DFT results

r2SCAN+rVV10 run on RbRh(SO4)2 (C2/m, monoclinic) finished: G = 26 GPa, Young's modulus = 66 GPa
r2SCAN meta-GGA run on CsLi2W3O9 (P6/mmm) (remark: the magnetic order is undecided) finished: site magnetic moment (max.) = 0.18 Bohr magnetons, magnetisation μ_0M = 0.00 T, absolute value of the spin polarization at E_F = 0.0 %, E(lowest non-FM order) − E(FM) = -1 meV per magnetic atom
MEAM (force field) run on rock-salt NbC, at 2.5 GPa finished: volume per atom = 11.8 Å³/atom [experiment: NbC (Fm-3m) at ambient pressure: volume 11.16 Å³/atom (diffraction)]
time-dependent r2SCAN run on Li2MgSiS4 (I-42m, tetragonal) finished: energy of the dominant peak in the electron energy-loss spectrum from time-dependent DFT = 18.1 eV